PBEsol, harmonic run on NaKCs2Te2 in Cmcm, element: Cs finished: PBEsol first phonon gap edge ratio (upper/lower, 1 if gapless) = 1.43, PBEsol zero-point energy = 14.3 meV per atom, vibrational entropy at 298 K (PBEsol) = 322.2 J/(mol K), normalized first moment of the Cs partial phonon DOS (PBEsol) = 49 cm^-1, mean force constant of Cs (PBEsol) = 22 N/m, Cs RMS thermal displacement per Cartesian direction at 0 K from PBEsol = 0.0543 Å
DFT (PBEsol) run on AlB2-type tantalum diboride (TaB2) finished: lowest ω_opt(Γ) (< 0 if imaginary) = 418.6 cm^-1, direction-averaged CLTE at 300 K = 5.981 ppm/K, CTE perpendicular to c at 300 K = 2.963 ppm/K, αc at 300 K = 12.02 ppm/K, mean Gruneisen parameter ⟨γ⟩ (300 K) = 1.873, Cp at 300 K = 50.49 J/(mol K); vs expt.: linear thermal expansion coefficient 8.2 10⁻⁶/K, linear thermal expansion coefficient 5.85 10⁻⁶/K (polycrystal, in the basal plane, 298 to 1023 K, high-temperature X-ray diffraction), linear thermal expansion coefficient 7.14 10⁻⁶/K (polycrystal, along c, 298 to 1023 K, high-temperature X-ray diffraction), heat capacity 48.12 J/(mol K) (298.15 K)
DFT (PBEsol) run on NaSnN in P63mc finished: absolute entropy at 298.15 K = 81.00 J/(mol K)
PBEsol, harmonic, at constant volume run on Tl3InCl6 in R-3 finished: harmonic Cv(298 K) from PBEsol = 242 J/(mol K)
r²SCAN, quasi-harmonic to first order, at constant pressure run on Re2TiHf in Fm-3m finished: r2SCAN isobaric heat capacity at 300 K = 97.2 J/(mol K)
a learned potential, harmonic, on a structure that the potential relaxed and DFT didn't run on Al2LiKB2O7 in P312 finished: upper-to-lower edge frequency ratio of the lowest phonon band gap (machine-learning potential, 1 if no gap) = 1.03, zero-point energy from a machine-learned potential = 98.1 meV per atom, vibrational contribution to the entropy at T = 298 K (ML potential) = 200 J/(mol K)
PBEsol, harmonic, at constant volume run on RbP2N3S in P21 finished: harmonic Cv(298 K) from PBEsol = 116.2 J/(mol K)
PBEsol, harmonic, at constant volume run on IrSrN in P42/mmc finished: harmonic Cv(298 K) from PBEsol = 62.1 J/(mol K)
PET-OMAD-S (machine-learned potential) run on sodium indate (NaInO2) in R-3m finished: lowest ω_opt(Γ) (< 0 if imaginary) = 142.8 cm^-1, direction-averaged CLTE at 300 K = 13.86 ppm/K, CTE perpendicular to c at 300 K = 14.80 ppm/K, αc at 300 K = 11.98 ppm/K, mean Gruneisen parameter ⟨γ⟩ (300 K) = 1.327, Cp at 300 K = 85.68 J/(mol K)
r²SCAN+rVV10, harmonic run on AgY2NaSe4 in P2/m, element: Ag finished: ω_upper/ω_lower of the lowest phonon gap (r2SCAN, 1 if none) = 1, zero-point energy EZP from r2SCAN phonons = 23.5 meV per atom, lattice vibrational entropy (r2SCAN, T = 298 K) = 328.8 J/(mol K), harmonic phonon specific heat Cph at 298 K using the r2SCAN functional = 192.8 J/(mol K), average vibrational frequency of Ag (r2SCAN) = 40 cm^-1, one-dimensional root-mean-square displacement of silver at 298 K from r2SCAN = 0.233 Å
PBEsol, harmonic run on NiPa in Cmcm finished: PBEsol first phonon gap edge ratio (upper/lower, 1 if gapless) = 1.33, PBEsol zero-point energy = 23.3 meV per atom, vibrational entropy at 298 K (PBEsol) = 82.6 J/(mol K), harmonic Cv(298 K) from PBEsol = 48.0 J/(mol K)
a learned potential, quasi-harmonic to first order, at constant pressure, on a structure that the potential relaxed and DFT didn't run on OsSrB4 in Cmmm finished: molar heat capacity Cp at 300 K using a machine-learning force field = 102.6 J/(mol K)
PBEsol, harmonic, at constant volume run on ZrTiTe2 in P-6m2, element: Te finished: harmonic Cv(298 K) from PBEsol = 94.0 J/(mol K)
r²SCAN, harmonic, at constant volume run on GaAg2Te2Br in I-4m2, element: Ag finished: harmonic phonon specific heat Cph at 298 K using the r2SCAN functional = 145.8 J/(mol K)
PBEsol, harmonic, at constant volume run on In3Ni2 in P-3m1 finished: harmonic Cv(298 K) from PBEsol = 119.5 J/(mol K)
PBEsol, quasi-harmonic to first order, at constant pressure run on Os3Nb in P63/mmc finished: constant-pressure heat capacity at 300 K calculated with PBEsol = 100.0 J/(mol K)
PET-OMAD-S (machine-learned potential) run on AlBP2 in P-4m2 finished: direction-averaged CLTE at 300 K = 4.283 ppm/K, mean Gruneisen parameter ⟨γ⟩ (300 K) = 0.716, Cp at 300 K = 74.88 J/(mol K), absolute entropy at 298.15 K = 66.52 J/(mol K)
PET-OMAD-S (machine-learned potential) run on Y3LiNa2S6 in C2/m finished: direction-averaged CLTE at 300 K = 14.57 ppm/K, mean Gruneisen parameter ⟨γ⟩ (300 K) = 1.105, Cp at 300 K = 282.6 J/(mol K), absolute entropy at 298.15 K = 369.1 J/(mol K)
self-consistent phonons (a learned potential corrected by PBEsol, on DFT's structure as the potential relaxed it when warm) run on Zr2O2SeS in P4mm, temperature: 300 finished: vibrational free energy at 300 K (SCPH, PBEsol-corrected ML potential) = 23.5 meV per atom, vibrational entropy at 300 K (SCPH, PBEsol-corrected ML potential) = 132.0 J/(mol K), lowest dynamically stable temperature from SCPH with a PBEsol-corrected potential = 0.0 K
PET-OMAD-S (machine-learned potential) run on cubic perovskite KTO (KTaO3), 4 GPa finished: lowest ω_opt(Γ) (< 0 if imaginary) = 130.7 cm^-1, direction-averaged CLTE at 300 K = 4.510 ppm/K, mean Gruneisen parameter ⟨γ⟩ (300 K) = 1.056, Cp at 300 K = 101.00 J/(mol K), absolute entropy at 298.15 K = 109.40 J/(mol K); vs expt.: KTaO3 (Pm-3m) at ambient pressure: linear thermal expansion coefficient 6.8 10⁻⁶/K (single crystal), heat capacity 100 J/(mol K) (powder, 303.15 K, differential scanning calorimetry); KTaO3 (perovskite, Pm-3m) at ambient pressure: Grüneisen parameter 1.3 (single crystal, 298 K)
DFT (PBEsol) run on Sn3SiO8 in Immm finished: mean electronic dielectric constant ε∞ = 4.369, direction-averaged CLTE at 300 K = 4.660 ppm/K, mean Gruneisen parameter ⟨γ⟩ (300 K) = 1.031, Cp at 300 K = 216.8 J/(mol K), absolute entropy at 298.15 K = 196.4 J/(mol K), orientationally averaged refractive index in the long-wavelength limit = 2.090
DFT (PBEsol) run on Be4Se3S in P-43m finished: direction-averaged CLTE at 300 K = 6.635 ppm/K, mean Gruneisen parameter ⟨γ⟩ (300 K) = 0.839, Cp at 300 K = 155.28 J/(mol K), absolute entropy at 298.15 K = 159.92 J/(mol K)
harmonic phonons (r²SCAN+U, with PBE+U's Born charges) run on rhombohedral BiFeO3 in R3c finished: average phonon frequency (r2SCAN+U) = 297 cm^-1, highest r2SCAN+U phonon frequency = 654 cm^-1, vibrational zero-point energy at the r2SCAN+U level = 55.2 meV per atom, harmonic lattice specific heat at T = 298 K at the r²SCAN+U level = 102.5 J/(mol K)
r²SCAN, quasi-harmonic to first order, at constant pressure, with the electrons' part, if any run on Y2Co3Al9 in Cmcm finished: r2SCAN isobaric heat capacity at 300 K = 316 J/(mol K)